Formula & Space group & Case & Theory & Remark & Result & lab value \\
\hline
MgCu4Bi & F-43m, no. 216 & cadmium replacing bismuth (Cd_Bi), on 1 of 4 sublattice sites & HSE06 & - & density of states within about 0.4 eV of the Fermi level 0.177 states/eV per atom & - \\
CrPt3 & I4/mmm, no. 139 & ↑↑ spin arrangement & r2SCAN & - & density of states within about 0.4 eV of the Fermi level 1.066 states/eV per atom; spin polarisation near the Fermi level 46.59 %; largest spin moment on one atom 2.791 μB & CrPt3 (Pm-3m): ordered moment = 2.88 μB (for Cr, polarized neutron diffraction) \\
Cs2KVCl6 & Fm-3m & Hf substituting for V, 1 in 4 & PBEsol & doubtful: the average over energy may be far from the value at the Fermi level itself, and can even change the other way & density of states within about 0.4 eV of the Fermi level 0.310 states/eV per atom & - \\
In2TeN & P4/mmm & - & LDA & - & density of states within about 0.4 eV of the Fermi level 0.302 states/eV per atom & - \\
Mo5Ag2 & I4/mmm, no. 139 & neutral molybdenum on the silver site (Mo_Ag), 35-atom host supercell & r²SCAN+D3(BJ)+SOC & - & density of states within about 0.4 eV of the Fermi level 0.714 states/eV per atom & - \\
Al3BiTe2 & I4/mmm, no. 139 & - & BLYP & - & density of states within about 0.4 eV of the Fermi level 0.342 states/eV per atom & - \\
Co9B2Ge4 & I-42m, no. 121 & - & r²SCAN+rVV10 & - & density of states within about 0.4 eV of the Fermi level 0.594 states/eV per atom; spin polarisation near the Fermi level -31.24 %; largest spin moment on one atom 0.959 μB & - \\
La2RuAlO6 & R-3, no. 148 & - & r²SCAN+SOC & - & density of states within about 0.4 eV of the Fermi level 0.315 states/eV per atom; largest spin moment on one atom 0.729 μB; largest orbital moment on one atom, in size 0.175 μB & - \\
TiSn3S5Te3 & P3m1, no. 156 & - & rev-vdW-DF2 & - & density of states within about 0.4 eV of the Fermi level 0.441 states/eV per atom & - \\
La3Al2O7 & I4/mmm, no. 139 & potassium replacing lanthanum (K_La) (9-fold site), on 1 of 12 sublattice sites & PBEsol & - & density of states within about 0.4 eV of the Fermi level 0.097 states/eV per atom & - \\
Ti2Mn3Si & P63/mmc, no. 194 & - & HSE03 & - & density of states within about 0.4 eV of the Fermi level 0.702 states/eV per atom & - \\
NbRu2In & R-3m, no. 166 & using the CrRu2In cell parameters & PBEsol & - & density of states within about 0.4 eV of the Fermi level 0.166 states/eV per atom; highest zone-centre vibration of the computed cell 269.1 cm⁻¹ & - \\
V11Mo & Immm, no. 71 & -0.75% [010] uniaxial strain & r²SCAN+SOC & - & density of states within about 0.4 eV of the Fermi level 1.474 states/eV per atom & - \\
Cu3In & P63/mmc, no. 194 & - & PBEsol & - & density of states within about 0.4 eV of the Fermi level 0.317 states/eV per atom & - \\
Mg2Pd5Ag3Au2 & Cm, no. 8 & - & HSEsol & - & density of states within about 0.4 eV of the Fermi level 0.255 states/eV per atom & - \\
Ce3GaO & Pm-3m, no. 221 & - & PBEsol & - & density of states within about 0.4 eV of the Fermi level 3.096 states/eV per atom; spin polarisation near the Fermi level 24.82 %; highest zone-centre vibration of the computed cell 464.1 cm⁻¹; largest spin moment on one atom 0.351 μB & - \\